{"formula": "LiRhBi", "sg": "No. 129", "case": "(001) slab", "xc": "r²SCAN+rVV10", "work function Φ [eV]": 3.38}
{"formula": "ThSiSe", "sg": "No. 139", "case": "(001) slab", "xc": "r²SCAN+rVV10", "work function Φ [eV]": 4.63}
{"formula": "Pa3Te", "sg": "No. 221", "case": "(110) slab", "xc": "GGA-PBE", "work function Φ [eV]": 3.32}
{"formula": "CoNiSi2", "sg": "No. 26", "case": "(010) slab, film thickness 11.5 Å", "xc": "GGA-PBEsol", "work function Φ [eV]": 4.25}
{"formula": "ScSbSeTe2", "case": "2D form, bilayer, 180° twist, Te on top of Se", "xc": "LDA", "remark": "doubtful", "work function Φ [eV]": 5.84}
{"formula": "CoFe", "case": "(001) thin film, t_film ≈ 8 Å, surface ∥ parent {110}_cubic, outermost Fe → Ru", "xc": "GGA-PBE", "work function Φ [eV]": 4.89}
{"formula": "rocksalt InSe", "sg": "No. 225", "case": "(100) slab", "xc": "GGA-PBE", "work function Φ [eV]": 4.28, "measured": "InSe (R3m): work function 4.5 eV ((001) face, XPS secondary-electron cutoff)"}
{"formula": "TiNbO4", "sg": "Cmmm", "case": "(100) surface, 6.6 Å film", "xc": "GGA-PBE", "work function Φ [eV]": 4.71}
{"formula": "TlGaSeTe", "sg": "R3m", "case": "sheet, 3 layers", "xc": "r²SCAN+D3(BJ)", "remark": "doubtful", "work function Φ [eV]": 3.82}
{"formula": "YIn3", "case": "(111) film, about 10 Å thick, with Al for the outermost In", "xc": "GGA-PBEsol", "work function Φ [eV]": 3.86}
{"formula": "BaFe2S3", "sg": "Cmcm", "case": "(110) surface, 20.3 Å film", "xc": "GGA-PBE", "remark": "doubtful", "work function Φ [eV]": 3.41}
{"formula": "C", "case": "2D form", "xc": "GGA-PBE", "work function Φ [eV]": 4.25}
{"formula": "RuS2", "sg": "Pnnm", "case": "(100) surface, 11.3 Å film", "xc": "LDA", "work function Φ [eV]": 5.19}
{"formula": "layered perovskite Sr2VO4", "case": "(001) slab, film thickness 6.4 Å", "xc": "GGA-PBE", "work function Φ [eV]": 1.83}
{"formula": "TaW", "sg": "No. 65", "case": "(010) slab, film thickness 9.3 Å", "xc": "GGA-PBE", "work function Φ [eV]": 4.74}
{"formula": "CsTh2N3", "sg": "No. 164", "case": "(0001) slab", "xc": "r²SCAN+rVV10", "work function Φ [eV]": 1.41}
{"formula": "LiLu2Ir", "sg": "Fm-3m", "case": "(111) surface", "xc": "r²SCAN", "work function Φ [eV]": 2.72}
{"formula": "Ni3Ga", "case": "(111) thin film, ~8 Å thick, outermost Ga replaced by Ge", "xc": "RPBE", "work function Φ [eV]": 4.34}
{"formula": "SiC", "sg": "No. 156", "case": "(11-20) slab, film thickness 6.2 Å", "xc": "GGA-PBEsol", "work function Φ [eV]": 4.94, "measured": "SiC (phase not stated): work function 3.5 eV (apparent (Richardson) work function, thermionic emission)"}
{"formula": "SrFe2As2", "sg": "No. 139", "case": "(101) slab, film thickness 11.3 Å", "xc": "WC", "remark": "doubtful", "work function Φ [eV]": 4.19}
{"formula": "CeRe2", "sg": "No. 227", "case": "(110) slab", "xc": "GGA-PBE", "work function Φ [eV]": 3.55}
{"formula": "HfZr2", "sg": "No. 12", "case": "(201) slab", "xc": "r²SCAN", "work function Φ [eV]": 3.14}
{"formula": "YB6", "sg": "No. 221", "case": "(111) slab", "xc": "r²SCAN", "work function Φ [eV]": 4.17, "measured": "YB6 (Pm-3m): work function 2.2 eV"}
{"formula": "TiAl3-type Pd3In", "case": "(112) slab", "xc": "r²SCAN+rVV10", "work function Φ [eV]": 4.84}